Task: estimate the r2SCAN result for EuH2P2O7 [C2/c].
Answer: me* at 8° from a 0.51 mₑ, me* at 8° from the ab-plane normal 0.52 mₑ and electron effective mass along the b axis 0.55 mₑ

Q: What does r²SCAN+rVV10 give for Ba3Mg2As4 [C2/m, No. 12]?
A: The mean phonon frequency ⟨ω⟩ for Ba atoms is 83 cm^-1, the mean phonon frequency ⟨ω⟩ for Mg atoms is 234 cm^-1 and the mean phonon frequency ⟨ω⟩ for As atoms is 130 cm^-1.

Q: What does r²SCAN + spin-orbit coupling give for KTl2BiBr6 [R3, No. 146]?
A: The VB spin splitting is 10 meV, the coefficient α of the SOC-induced valence-band spin splitting is 0.12 eV Å, the magnitude of the conduction-band spin splitting is 100 meV and the CB spin-splitting coefficient α is 0.37 eV Å.

Task: estimate the PBEsol result for UCuSb2 [P4/nmm].
Answer: N(E) within ~0.2 eV of EF 1.882 states/eV per atom, spin polarization near the Fermi level 83.78 % and highest spin moment of any atom 2.110 Bohr magnetons

Q: What does r2SCAN give for Nd2O2(O2) [C2/m, No. 12]?
A: The E_f is -3.08 eV atom⁻¹.

Q: What does r2SCAN give for GaAsO4 [Cmmm] (temperature: 300)?
A: The κL along c at 300 K (r2SCAN-BTE) is 41.54 W/(m·K).

Task: estimate the rVV10 result for BiInSb2Te6 [Cm, No. 8] (remark: without LO-TO splitting).
Answer: highest Γ-point phonon frequency 149 cm^-1

Task: estimate the r²SCAN+U result for CaFeF5 [P21/c] (at 300 K).
Answer: a-axis lattice thermal conductivity of a single 100 nm grain 1.5 W/(m·K), lattice thermal conductivity along the b axis within a single 100 nm grain 1.6 W/(m·K) and single-grain lattice thermal conductivity κl (c axis, 100 nm grain) 1.7 W/(m·K)

Task: estimate the r2SCAN result for Ba2PoF8 [Imm2, No. 44].
Answer: mh* along b 2.7 mₑ, hole eff. mass (a direction) 3.9 mₑ and c-axis hole mass mh,c 6.0 mₑ

Task: estimate the r2SCAN result for Y3Pt4In2 [C2/m, No. 12].
Answer: resistivity–mean free path product along the worst axis 28.9 ×10⁻¹⁶ Ω m²

Q: What does r2SCAN give for Ti4NbCo5 [P4/mmm, No. 123]?
A: The density of states at the Fermi energy is 0.60 per eV per atom.

Q: What does r²SCAN+U+rVV10 give for RbCoCl3 [P63/mmc] (at 300 K)?
A: The median phonon mean free path for heat conduction is 5.7 nm, the median velocity of the phonons responsible for heat conduction is 2.5 km/s and the median lifetime of heat-carrying phonons is 2.1 ps.

Task: estimate the r2SCAN result for La2Pt3Zn6 [P-62m, No. 189].
Answer: unscreened Drude plasma energy 4.05 eV, lowest unscreened intraband plasma energy over electric-field directions 3.50 eV, energy of the lowest-lying plasmon 11.74 eV, plasmonic quality factor −ε1/ε2 at 633 nm 0.52, absorptance averaged over the solar spectrum in the opaque limit 34 % and visible light transmission (VLT) through a 10 nm film 27 %

Task: estimate the r2SCAN result for PaTcO5 [C2/c].
Answer: mean Bader basin volume V_Bader of Pa 15.5 Å3, mean Bader basin volume V_Bader of Tc 9.7 Å3 and mean Bader basin volume V_Bader of O 14.1 Å3

Q: What does r²SCAN+rVV10 give for MnTa4C2S4 [P2/m, No. 10]?
A: The bulk modulus K is 127 GPa.

Task: estimate the r²SCAN, harmonic result for Li2MgAl20 [I4/mmm, No. 139].
Answer: softest optical mode frequency at the Γ point (r2SCAN, negative for an unstable mode) 26 cm^-1, highest zone-centre mode frequency from r²SCAN, neglecting LO–TO splitting 350 cm^-1, softest cell-doubling zone-boundary phonon in r2SCAN (imaginary frequencies given as negative) -98 cm^-1, softest unstable phonon frequency calculated with the r2SCAN functional (negative, or 0 if there is none) -98 cm^-1 and maximum phonon wavenumber at the r2SCAN level 386 cm^-1

Task: estimate the PBEsol + spin-orbit coupling result for TiW7 [Im-3m, No. 229].
Answer: phonon cutoff energy 39 meV

Task: estimate the r²SCAN+rVV10 result for C3H5N3O5Sr [Ima2, No. 46].
Answer: ΔE_hull 31 meV per atom, crystal binding energy relative to isolated atoms 5.00 eV atom⁻¹ and mass per unit volume 2.72 g/cc

Task: estimate the r²SCAN + spin-orbit coupling result for p-type transport in La3(TeO6)(BO3) [P6_3, No. 173] (remark: The holes are so heavy that they may hop rather than move in bands, which the calculation assumes).
Answer: maximum S²σ/τ at 300 K 3.8 ×10¹⁰ W/(m K² s), maximum S²σ/τ at 600 K 5.9 ×10¹⁰ W/(m K² s) and maximum S²σ/τ at 900 K 6.4 ×10¹⁰ W/(m K² s)

Q: What does r2SCAN give for LiNiSn2 [Fm-3m]?
A: The total magnetic moment per atom is 0.00 μ_B/atom.

Task: estimate the r²SCAN+rVV10 result for HgPSe2S [P-1].
Answer: EFG Vzz (P) -2.70 ×10²¹ V/m², asymmetry parameter of the electric field gradient at P 0.31, EFG Vzz (S) 17.5 ×10²¹ V/m², asymmetry parameter of the electric field gradient at S 0.27, magnitude of CQ(S) 29.3 MHz and highest NQR transition frequency for S 14.8 MHz

Q: What does r²SCAN+rVV10 give for MoAl31Sb8As24 [Cm, No. 8]?
A: The maximum local magnetic moment is 1.86 Bohr magnetons, the Js is 0.00 T and the E(lowest non-FM order) − E(FM) is -2 meV per magnetic atom.

Task: estimate the r2SCAN result for Rh2Ga [Pnma].
Answer: density of states at the Fermi energy 0.59 per eV per atom

Task: estimate the r²SCAN + spin-orbit coupling result for n-type carriers in B2 TiBe (remark: The undoped crystal's own electrons and holes change the coefficient by 10 μV/K or more up to 10²¹ per cm³ at 300 K, up to 10²¹ at 600 K and up to 10²¹ at 900 K, and the second set's often at heavier doping and lower temperature too. Those values, of which some even have their sign reversed, hang on the overlap, and on giving electrons and holes the same relaxation time. HSE06 gives these bands no gap).
Answer: thermoelectric power at 900 K and a carrier density of 1e+18 cm⁻³ 19 uV/K, thermoelectric power at 900 K and a carrier density of 1e+19 cm⁻³ 19 uV/K, thermoelectric power at 900 K and a carrier density of 1e+20 cm⁻³ 17 uV/K and thermoelectric power at 900 K and a carrier density of 1e+21 cm⁻³ -1 uV/K

Task: estimate the r²SCAN+rVV10 result for Ca6Bi2AsP [P21/c].
Answer: EFG Vzz (Bi) -11.2 ×10²¹ V/m², asymmetry parameter of the electric field gradient at Bi 0.19, magnitude of CQ(Bi) 115 MHz, highest NQR transition frequency for Bi 19.0 MHz, EFG Vzz (As) -3.39 ×10²¹ V/m² and asymmetry parameter of the electric field gradient at As 0.94

Q: What does M06-SX give for Mg5ZnO6 [R32, No. 155] (+1% biaxial strain in the (0001) plane, other dimensions held)?
A: The calculated energy gap is 4.64 eV.

Q: What does r²SCAN+rVV10 give for AuSn4As2 [P-1, No. 2]?
A: The density of states at the Fermi energy is 0.39 per eV per atom.

Task: estimate the r²SCAN+rVV10 result for C9H11N3O2S [Cc].
Answer: me* 5.60 mₑ

Task: estimate the r2SCAN result for TiPtAl [P63/mmc].
Answer: plasma energy 3.43 eV, Fermi-surface rms average of vF 3.89 ×10⁵ m/s, bulk resistivity × electron mean free path 17.4 ×10⁻¹⁶ Ω m², lowest plasma frequency ωp 3.04 eV, ħω_p (max) 3.62 eV and ρ0λ along the best axis 16.2 ×10⁻¹⁶ Ω m²

Task: estimate the r2SCAN result for Ti4ZnC2As [P-6m2, No. 187].
Answer: resistivity–mean free path product along the worst axis 29.2 ×10⁻¹⁶ Ω m²

Q: What does r2SCAN give for LaCu2Ni3 [P6/mmm, No. 191]?
A: The E_f is -0.22 eV atom⁻¹.
In experiments on it, the formation enthalpy is -128.3 kJ/mol (298 K).

Task: estimate the r2SCAN result for PdCd [P4/mmm, No. 123].
Answer: cell volume per atom 16.9 Å^3/atom
When it is measured, the volume is 16.64 Å³/atom (diffraction).